| Compound | Symmetry | Case | Method | Remark | Result | expt. |
|---|---|---|---|---|---|---|
| Fm-3m Cu (111)/R-3m SmSI (0001) | - | - | r2SCAN+rVV10 with HSE06 band edges | this method failed a lab check: a barrier's change between two metals on one substrate; 4f levels left out | Φ_Bn 0.435 eV; Φ_Bp 2.74 eV | - |
| Zn3BeSe4 | I-42m, tetragonal | selenium-on-zinc antisite defect (Se_Zn), 4d site at (0, 0.5, 0.25) | r2SCAN with HSE06 band edges | further charges may be stable | ZPL (h⁺ capture at q = -1) 1.96 eV; E_rel (h⁺ capture at q = -1) 0.92 eV; average vibrational quantum for hole capture by a center of charge -1 16 meV; lower bound on the HR factor for hole capture at charge -1 58.4; classical barrier height E_b for nonradiative h⁺ capture at q = -1 0.29 eV; luminescence band maximum for radiative capture of a hole by the defect with charge -1 1.04 eV | - |
| ErCuW2O8 | P-1, triclinic | - | r2SCAN | - | principal component of the electric field gradient at the copper site -8.69 ×10²¹ V/m²; copper electric field gradient (EFG) asymmetry parameter 0.35; unsigned quadrupole coupling constant (QCC) of Cu 46.2 MHz; highest Cu NQR frequency 23.6 MHz; principal component of the electric field gradient at the tungsten site 20.1 ×10²¹ V/m²; tungsten electric field gradient (EFG) asymmetry parameter 0.73 | - |
| LaY3Pt2 | Pmc21, orthorhombic | - | r2SCAN | - | mean atomic volume 26.1 Å³ per atom | - |
| C6H13NO2 | P1, triclinic | - | r2SCAN+rVV10 | - | electron effective mass m* 11.00 mₑ | - |
| YAlTeO6 | P-31c, trigonal | nitrogen incorporated on the oxygen sublattice (N_O) | r2SCAN with HSE06 band edges | further charges may be stable | transition level ε(+3/+2) measured from the VBM 0.74 eV; transition level ε(+3/+2) measured down from the CBM 4.89 eV; transition level ε(+2/0) measured from the VBM 1.16 eV; transition level ε(+2/0) measured down from the CBM 4.47 eV; transition level ε(0/−1) measured from the VBM 3.05 eV; transition level ε(0/−1) measured down from the CBM 2.59 eV | - |
| Ba2MgAsP | Cmc21, orthorhombic | for T = 300 K | r2SCAN+rVV10 | - | median phonon group velocity (heat-carrying modes, minimum-κ direction) 1.7 km s⁻¹; median τ of heat-carrying phonons along the direction of lowest κ 25 ps | - |
| CaSc2S4 | Pnma, orthorhombic | interstitial sulfur (S_i) | r2SCAN with HSE06 band edges | further charges may be stable | transition level ε(0/−2) measured from the VBM 1.96 eV; transition level ε(0/−2) measured down from the CBM 0.31 eV | - |
| Nb3Se4 | P63/m | - | r2SCAN | - | ε_2 at 0.5 eV excluding the intraband (Drude) term 8.8; ε_2 at 0.75 eV excluding the intraband (Drude) term 4.6; ε_2 at 1 eV excluding the intraband (Drude) term 5.7; ε_2 at 1.25 eV excluding the intraband (Drude) term 8.2; ε_2 at 1.5 eV excluding the intraband (Drude) term 14; ε_2 at 2 eV excluding the intraband (Drude) term 11 | - |
| TiNi2Cu | Pmmn, orthorhombic | - | r2SCAN | - | average frequency weighted by the Ti partial VDOS 226 cm-1; average frequency weighted by the Ni partial VDOS 190 cm-1; average frequency weighted by the Cu partial VDOS 188 cm-1 | - |
| La2Rh3Ga | R-3m | - | r2SCAN | - | ε_2 at 3 eV excluding the intraband (Drude) term 18; ε_2 at 5 eV excluding the intraband (Drude) term 10 | - |
| palladium thiophosphate | P-3m1, trigonal | for T = 600 K | r2SCAN+rVV10 | - | median phonon MFP for thermal transport 17 nm; median group speed of heat-conducting phonon modes 1.6 km s⁻¹; κ-weighted median phonon relaxation time 9.1 ps | - |
| EuSbO2I | Cmcm, orthorhombic | - | r2SCAN | - | energy above hull (E_hull) 0.0 meV atom⁻¹; atomization energy per atom 4.35 eV atom⁻¹; mass per unit volume 6.56 g/cm3; spin-orbit-corrected formation energy per atom -2.001 eV atom⁻¹ | - |
| Mg2Rh3Ga5 | C2/c, monoclinic | - | r2SCAN | - | maximum ρλ over the transport axes 35.4 ×10⁻¹⁶ Ω m² | - |
| Sr3Co2IrO9 | C2, monoclinic | - | r2SCAN+U | - | maximum sphere-projected spin moment 2.82 μ_B | - |
| EuGe2 | Cmmm | - | r2SCAN | - | bare intraband plasma frequency ħω_p 3.95 eV; minimum unscreened plasma energy over polarizations 2.91 eV; lowest plasmon frequency 13.45 eV; −ε′/ε″ (633 nm) 0.33; opaque-surface solar absorptance α_sol 40 %; daylight transmittance of a 10 nm film 28 % | - |
| Li5PS | P4/mmm, tetragonal | germanium incorporated on the phosphorus sublattice (Ge_P), 1 in every 8 substituted | r2SCAN+D3(BJ)-ATM | doubtful | total spin moment per cell 0.259 μ_B; largest on-site spin moment 0.065 μ_B | - |
| HfZrSbP | P63mc, hexagonal | - | r2SCAN | - | bulk modulus K 124 GPa | - |
| Mg30NiMnO32 | P4/mmm, tetragonal | - | r2SCAN+U | - | nickel site moment -1.69 μ_B; manganese site moment 4.20 μ_B | - |
| niobium diarsenide | C2/m, monoclinic | under biaxial strain of -3% in the (100) plane | SevenNet-l3i5+D3(BJ) (machine-learned potential) | - | mean atomic volume 17.2 Å³ per atom | unstrained NbAs2 (C2/m): volume 18.01 Å³/atom (295 K, diffraction) |
| La4SiPS2 | P2/m, monoclinic | - | r2SCAN+rVV10 | - | occupied P 3p band center relative to the Fermi level -2.39 eV; per-atom electron population of the occupied S(3p) states 4.6; occupied S 3p band center relative to the Fermi level -4.15 eV | - |
| Ba2VN3 | Cmce, orthorhombic | silicon incorporated on the nitrogen sublattice (Si_N), 8f site at (0, 0.1, 0.37) | r2SCAN with HSE06 band edges | - | transition level ε(0/−1) measured from the VBM 1.53 eV; transition level ε(0/−1) measured down from the CBM 0.87 eV | - |
| Sr2Ag2ZrS5 | C2/m, monoclinic | - | r2SCAN | - | modulus of rigidity (G) 30.6 GPa; modulus of elasticity in tension 79.7 GPa; Poisson's ratio σ 0.30; mass per unit volume 4.73 g/cm3; hydrostatic bulk modulus 66.8 GPa; A_U 0.38 | - |
| cadmium tetrabromoaluminate | Pc, monoclinic | - | a hybrid's calculation of manganese's light (HSE06 ΔSCF on r2SCAN+U's structure, scaled to measurement) | - | photon energy of Mn(II) emission 2.08 eV | - |